DFT results

1. orthorhombic LaCdScO4 (space group Pnma, #62): r2SCAN bulk modulus B 149 GPa
2. trigonal ordered Mg0.5Cd0.5Se (space group P3m1, #156): r2SCAN+rVV10 bulk modulus B 52 GPa
3. triclinic CsLa6Ta11WO40 (space group P-1, #2): r2SCAN bulk modulus B 37 GPa
4. BaSrPd2In4 (space group Amm2): r2SCAN bulk modulus B 46 GPa
5. Mn3Sn (space group P63/mmc): vdW-DF-cx bulk modulus B 131 GPa; vs measured: bulk modulus = 64.5 GPa (hexagonal kagome, antiferromagnetic, single crystal, 300 K, resonant ultrasound spectroscopy)
6. BaLaPb (space group I4/mmm): r2SCAN bulk modulus B 29 GPa
7. rhombohedral Sr5Bi2Te2 (space group R-3m, #166): r2SCAN+rVV10 bulk modulus B 30 GPa
8. monoclinic VO(OH)2 (space group C2/c, #15): r2SCAN+U+rVV10 bulk modulus B 80 GPa
9. Mg3Zn2Ga9 (space group Immm): r2SCAN bulk modulus B 63 GPa
10. NaLiZnO2 (space group C2/m): MACE-MPA-0+D3(BJ) (machine-learned potential) (remark: doubtful: it relaxed to a cell whose proportions differ from the given one's by over 8%) bulk modulus B 76 GPa
11. monoclinic Co6O7(OH)5 (space group P21/m, #11): r2SCAN bulk modulus B 168 GPa
12. tetragonal Ag4Sn (space group I4/m, #87): r2SCAN bulk modulus B 92 GPa